In12(PClF5)(PF6)11 (Cm)
functional: HSE06 hybrid DFT
theoretical bandgap energy: 5.64 eV

tetragonal Ba3In2O6 (I4/mmm, no. 139)
functional: HSE12
theoretical bandgap energy: 2.53 eV
experimental value: band gap 2.8 eV (tetragonal, powder)

tetragonal FeNi3 (P4/mmm, no. 123)
functional: rVV10
remark: not the ground state
theoretical bandgap energy: 0.00 eV

SrAg3Au (I4mm)
functional: r2SCAN meta-GGA
theoretical bandgap energy: 0.00 eV

orthorhombic ZnInAlO4 (Cmcm, no. 63)
functional: r2SCAN meta-GGA
theoretical bandgap energy: 2.21 eV

gray arsenic, -2% uniaxial strain along [1-100]
functional: r2SCAN+D3(BJ)
theoretical bandgap energy: 0.00 eV
experimental value: unstrained As (grey amorphous): band gap 1.2 eV (300 K)

tetragonal MgCu2SnS4 (P-42m, no. 111)
functional: LAK
theoretical bandgap energy: 0.56 eV
experimental value: MgCu2SnS4 (I-42m): band gap 1.6 eV

orthorhombic carbon bisulfide (Cmce, no. 64), at 3 GPa
functional: mBEEF
theoretical bandgap energy: 2.66 eV

Cd5SnS5Se (Cm), on the lattice of Cd5ZnS5Se
functional: GLLB-SC
theoretical bandgap energy: 2.13 eV

cubic YScInGa (F-43m, no. 216)
functional: r2SCAN meta-GGA
theoretical bandgap energy: 0.00 eV

ZrF2 (P63/mmc)
functional: r2SCAN+rVV10
theoretical bandgap energy: 1.81 eV

hexagonal GaHf3N2 (P6_3/mmc, no. 194)
functional: HSE06 hybrid DFT
theoretical bandgap energy: 0.00 eV

monoclinic Cs2CaCd2Se4 (C2/m, no. 12), -1% biaxial strain in the (010) plane
functional: DD-r2SCANH
theoretical bandgap energy: 3.18 eV

triclinic Dy2Te4SO14 (P-1, no. 2)
functional: r2SCAN meta-GGA
remark: 4f levels left out
theoretical bandgap energy: 4.01 eV

rhombohedral Pb3MgSe2Te2 (R3m, no. 160)
functional: rev-vdW-DF2
theoretical bandgap energy: 0.37 eV

(100)-oriented orthorhombic Rh5Ge2Si surface (Pbam, no. 55), 8.1 Å film
functional: HISS
theoretical bandgap energy: 0.00 eV